DFT results

* Ba4NaB3N6 (space group Im-3m): HSE calculated direct band gap 3.73 eV
* InCrB2F8 (space group C2/m): HSE calculated direct band gap 1.19 eV
* C4H14CuK2N6O8 (space group P21/c): HSE calculated direct band gap 4.98 eV
* rock-salt rubidium fluoride, structure relaxed at the r²SCAN level: r2SCANh calculated direct band gap 7.45 eV [expt.: band gap 10.3 eV (NaCl structure)]
* Zn2YGdAs2O2 (space group P4mm): HSE calculated direct band gap 1.78 eV
* Mg2HgZnSe4 (space group I-42m): HSE calculated direct band gap 2.13 eV
* SrSn2S3 (strontium tin sulfide) (space group Imm2): HSE calculated direct band gap 0.73 eV, calculated band-gap energy (incl. SOC) 0.67 eV
* YMoN3 (space group P21/m): HSE calculated direct band gap 1.86 eV, calculated band-gap energy (incl. SOC) 1.82 eV
* Cu2CoMn3(PO4)6 (space group P1): HSE calculated direct band gap 2.20 eV
* ferrous dithionate (space group P-1): HSE calculated direct band gap 3.81 eV
* Ca3N2 (space group Ia-3): HSE calculated direct band gap 2.09 eV [expt.: band gap 1.55 eV (α, anti-bixbyite)]
* Ag3Co(NH3)2(CN)6 (space group C2/c): HSE calculated direct band gap 4.77 eV, calculated band-gap energy (incl. SOC) 4.67 eV
* KInS2 (potassium indium sulfide) (space group C2/c): HSE calculated direct band gap 3.24 eV, calculated band-gap energy (incl. SOC) 3.22 eV
* Cs3MgBr5 (cesium magnesium bromide) (space group I4/mcm): r2SCAN+rVV10 calculated direct band gap 4.60 eV
* NaK2AsO4 (space group P2_1/m): r²SCAN calculated direct band gap 4.42 eV
* Bi4Si3O12 (space group I-43d): GW (G₀W₀@r2SCAN) calculated direct band gap 6.23 eV, Z factor at the valence band edge 0.79, quasiparticle residue at the bottom of the conduction band 0.83, calculated band-gap energy (incl. SOC) 5.55 eV, calculated SOC-corrected minimum direct gap 5.62 eV [expt.: optical gap 4.35 eV (single crystal, transmission cut-off wavelength)]
* K4Mg3ZnAs4 (space group P-42m): HSE calculated direct band gap 1.75 eV
* C11H21NO7 (space group P2_1): r2SCAN+rVV10 calculated direct band gap 4.14 eV
* Sc2MoO6 (space group P42/mnm): HSE calculated direct band gap 3.16 eV, calculated band-gap energy (incl. SOC) 3.14 eV, volumetric mass density 4.49 g/cc, formation energy with respect to competing phases 98 meV per atom
* TiBrCl2 (space group Amm2): HSE calculated direct band gap 2.46 eV
* Ta-Ni-Ru-Sn compound Ta2NiRuSn2 (space group I-42d): r²SCAN calculated direct band gap 0.74 eV, calculated band-gap energy (incl. SOC) 0.42 eV
* SrBaNF (space group R3m): HSE calculated direct band gap 2.50 eV, calculated band-gap energy (incl. SOC) 2.44 eV
* DyO(NO3) (space group Aem2): HSE (remark: 4f levels left out) calculated direct band gap 5.17 eV, calculated band-gap energy (incl. SOC) 5.00 eV
* CsRb2AlAs2 (cesium rubidium aluminum arsenide) (space group Ibam): HSE calculated direct band gap 1.01 eV, calculated band-gap energy (incl. SOC) 1.01 eV
* cubic dipotassium hexachlororhenate: HSE calculated direct band gap 3.01 eV
* Cs2WSe4 (space group Pnma): HSE calculated direct band gap 2.26 eV
* NaInPu2Cl8 (space group P2/m): HSE calculated direct band gap 2.64 eV
* NbSe2I2 (space group C2/m): HSE calculated direct band gap 1.88 eV, calculated band-gap energy (incl. SOC) 1.76 eV, calculated SOC-corrected minimum direct gap 1.85 eV
* GaAl2P3 (gallium aluminum phosphide) (space group Cc): HSE06+D3 calculated direct band gap 2.58 eV, volumetric mass density 3.02 g/cc, formation energy with respect to competing phases 4 meV per atom
* Rb2YNpS4 (rubidium yttrium neptunium sulfide) (space group P2/m): r2SCAN+rVV10 calculated direct band gap 1.00 eV, calculated band-gap energy (incl. SOC) 0.83 eV
* C16H14N2S3 (space group P-1): HSE calculated direct band gap 4.29 eV, calculated band-gap energy (incl. SOC) 4.29 eV
* rock-salt VN (space group Fm-3m): HSE calculated direct band gap 1.39 eV